Computed values

At the r²SCAN shifted to the HSE06 gap level, HoAgS2 (P43212, tetragonal) (remark: 4f levels left out) shows a calculated onset above band gap of 0.31 eV, an onset of direct absorption at 10 per μm of 3.49 eV, a direct absorption at 589 nm of 0.00 per μm and an efficiency of an ideal solar cell 0.5 μm thick by direct absorption of 5.4 %. At the HSE06 level, the SrCu4S3 (001) surface (Cmcm, orthorhombic) (terminated by SrS over Cu, from the bulk band edges) shows a surface electron affinity of 2.9 eV. According to r²SCAN+U, Ni2PdF6 (P-31m, trigonal) (at 300 K) has a lattice thermal conductivity (a) of 10 W/(m K), a lattice thermal conductivity (b) of 10 W/(m K) and a lattice thermal conductivity (c) of 8.6 W/(m K). At the r2SCAN level, cryolite-type sodium aluminum hexahydride shows a volume of 11 Å³/atom. In the lab, it shows a volume of 10.59 Å³/atom (diffraction).